First-principles data

At the DFT-r2SCAN level, Zr₂CrPd [P4/mmm] shows a heat of formation of -0.25 eV/atom.
At the r2SCAN+rVV10 level, orthorhombic AlInN₂(100) [wurtzite (11-20)] on a cubic CdS(110) substrate shows a W_sep of 1.16 J m-2, a smallest cross-interface atomic separation of 2.21 Å and a dipole-induced potential shift at the interface of -0.336 eV.
At the r2SCAN + spin-orbit coupling level, AuSn2As3 [Cc] (remark: The undoped crystal's own electrons and holes change the coefficient by 10 μV/K or more up to 10²⁰ per cm³ at 300 K, up to 10²⁰ at 600 K and up to 10²¹ at 900 K, and the second set's often at heavier doping and lower temperature too. Those values, of which some even have their sign reversed, hang on the overlap, and on giving electrons and holes the same relaxation time. r2SCAN can close a real gap. HSE06 gives these bands no gap) shows a Seebeck coeff. (intrinsic, 3rd most conductive direction, 300 K) of -26 μV/K, a Seebeck coeff. (intrinsic, 3rd most conductive direction, 600 K) of -47 μV/K and a Seebeck coeff. (intrinsic, 3rd most conductive direction, 900 K) of -63 μV/K.
At the r2SCAN+rVV10 level, OsTe3 [Pnnm] shows a net spin moment of 0.00 Bohr magnetons per atom.
According to r2SCAN+rVV10, hexagonal NbSi₂(0001) on a hexagonal K₃As(0001) substrate (remark: this method failed a lab check: work of separation) has a W_sep of 0.72 J m-2.
According to DFT-r2SCAN, ZnMn3N2 [P63/mmc] has an average net Bader charge per Zn atom of -0.29 e, an average net Bader charge per Mn atom of 1.13 e and an average net Bader charge per N atom of -1.55 e.
At the r2SCAN+U level, RbNpCl₅ [C2/c] shows a nearest-neighbour Np–Cl distance of 2.55 Å and a nearest-neighbour Rb–Cl distance of 3.30 Å.
At the DFT-r2SCAN level, NiRu₄Ir [Amm2] shows an energy width ΔE of the hyperbolic window of 0.00 eV and an average interband ε₂ between 800 and 2500 nm of 90.
According to DFT-r2SCAN, the 119Sn Mössbauer spectrum of MgSnO3 [I4/mcm] has a Sn Mössbauer isomer shift with respect to CaSnO₃ or SnO₂ of -0.04 mm/s, a quadrupole splitting (QS) at the Sn site of 0.49 mm/s, an electric field gradient (EFG) V_zz at tin nuclei of -5.97 ×10²¹ V/m² and an electric field gradient asymmetry η at the tin nucleus of 0.00.
According to DFT-HSE06, Ba₂MgAg₃Zn₄ [P-4m2] has a density of states within about 0.4 eV of the Fermi energy of 0.500 states/eV per atom.
At the r2SCAN+rVV10 level, MoS₃ [P-1] shows a density of 4.37 g/cm^3, a decomposition energy (negative if stable) of 282 meV atom⁻¹, an atomization energy per atom of 4.27 eV/atom and a DOS at the Fermi level of 0.29 per eV per atom.
According to DFT-r2SCAN, Ir₃In₂Sn₂ [C2/m] has an Ir 5d PDOS at E_F (states/eV/Ir atom) of 0.82, an In 5s PDOS at E_F (states/eV/In atom) of 0.11, an In 5p PDOS at E_F (states/eV/In atom) of 0.27, a Sn 5s PDOS at E_F (states/eV/Sn atom) of 0.061 and a Sn 5p PDOS at E_F (states/eV/Sn atom) of 0.37.
According to r2SCAN+rVV10 with HSE06 band edges, Pnma P2O5(100) on P2/c MgWO4(110) has a barrier height for holes going from P₂O₅ to MgWO₄ of -2.95 eV and a barrier height for electrons going from MgWO₄ to P₂O₅ of -0.16 eV.
At the DFT-HSE06 level, Mg₂HfO₄ [P4₁22] shows an average volume per atom of 11.7 Å^3/atom.
According to DFT-HSE06, KGdO₂ [P6₃/mmc] has a calculated VBM–CBM gap of 5.41 eV.
According to DFT-r2SCAN, Cu2MnGeTe4 [I-42m] has a net spin moment of 0.00 Bohr magnetons per atom.
At the DFT-HSE06 level, C13H15NO [P-1] shows a calculated direct band gap of 4.58 eV and a bandgap calculated with spin–orbit coupling (SOC) of 4.52 eV.
At the DFT-r2SCAN level, ScPd6Pt [P4/mmm] shows a Sc 3d PDOS at E_F (states/eV/Sc atom) of 0.19, a Pd 4d PDOS at E_F (states/eV/Pd atom) of 0.97 and a Pt 5d PDOS at E_F (states/eV/Pt atom) of 1.36.
According to DFT-r2SCAN, CsPr(SO4)2 [Pnna] has an average volume per atom of 15.6 Å^3/atom. Experiment gives it a volume of 15.23 Å³/atom (diffraction).
At the r2SCAN+rVV10 level, a SnV₂I₆(10-14) slab [R3m] shows a specific surface energy of 0.22 J m-2.
At the r2SCAN+rVV10 level, Sc2VTe4 [Cm] shows an average net Bader charge per Sc atom of 1.66 e, an average net Bader charge per V atom of 1.10 e and an average net Bader charge per Te atom of -1.10 e.
According to DFT-PBEsol, In₄Bi [P-3m1] (-0.8% uniaxial deformation along [1-100]) (remark: without LO-TO splitting) has a highest-frequency Γ mode without LO–TO splitting of 117 cm⁻¹.
At the r2SCAN with HSE06 band edges level, V vacancy in brannerite-type ZnV2O6 [C2/m] (remark: further charges may be stable) shows a charge-state transition level (0/1+) referenced to the VBM of 1.27 eV, a charge-state transition level (0/1+) under the CBM of 2.55 eV, a charge-state transition level (1-/0) referenced to the VBM of 1.45 eV, a charge-state transition level (1-/0) under the CBM of 2.37 eV, a charge-state transition level (5-/1-) referenced to the VBM of 2.51 eV and a charge-state transition level (5-/1-) under the CBM of 1.31 eV.
At the DFT-r2SCAN level, Lu5Rh4Ge10 [P4/mbm] shows an average net Bader charge per Lu atom of 1.68 e, an average net Bader charge per Rh atom of -1.05 e and an average net Bader charge per Ge atom of -0.42 e.
At the r2SCAN+rVV10 level, BaTeS₃ [Pnma] shows a temperature derivative of thermal pressure in the a direction at 300 K of 1.9 MPa/K, a thermal pressure slope ∂P_th/∂T along b at 300 K of 1.9 MPa/K and a thermal pressure coefficient along the c axis at 300 K of 1.8 MPa/K.
At the r2SCAN+rVV10 level, the Fe(110)/NaTaO₃(001) (orthorhombic perovskite structure) interface (remark: this method failed a lab check: a work of adhesion's change between two substrates) shows a W_sep of 1.64 J m-2, a W_ad (capped at 2γ_metal) of 1.64 J m-2 and an equilibrium wetting angle θ_eq of 115 degrees.
According to r2SCAN+U, melilite-type Ba₂CoSi₂O₇ has an E_hull of 0.0 meV atom⁻¹ and a density of 4.53 g/cm^3.
According to r2SCAN+rVV10, WSSe on WSeTe has an interlayer binding energy of 17.9 meV/Å^2, an interlayer spacing of 3.78 Å and an interface dipole (ID) of 0.0220 eV.
At the DFT-r2SCAN level, Oᵢ in HfTi₂C₃ [Immm] shows an effective volume of one added oxygen atom of 10.4 Å3 and a change in total magnetic moment of the cell on adding one O atom of 0.00 μ_B.
At the DFT-r2SCAN level, CoIr2 [I4/mmm] shows a Drude plasma frequency of 6.06 eV, an rms Fermi velocity ⟨v_F²⟩^(1/2) of 4.31 ×10⁵ m/s, a bulk resistivity × electron mean free path of 6.50 ×10⁻¹⁶ Ω m², a minimum plasma energy ħω_p of 4.86 eV, a plasma frequency along the direction where it is highest of 6.58 eV and a figure of merit ρλ along the optimal transport axis of 5.66 ×10⁻¹⁶ Ω m².
According to r2SCAN with HSE06 band edges, Se(As) in PtSi₃As₂ [P1] (Wyck. 1a, frac. coords. 0.44 0.69 0.31) (remark: further charges may be stable) has a charge-state transition level (0/1+) referenced to the VBM of 0.75 eV and a charge-state transition level (0/1+) under the CBM of 0.01 eV.
At the DFT-r2SCAN level, BaMn₂C₂ [I4/mmm] shows an abs. cross section per particle volume (small sphere in water, 400–700 nm) of 18 μm²/μm³ and an abs. cross section per particle volume (small sphere in water, 700–1350 nm) of 4.8 μm²/μm³.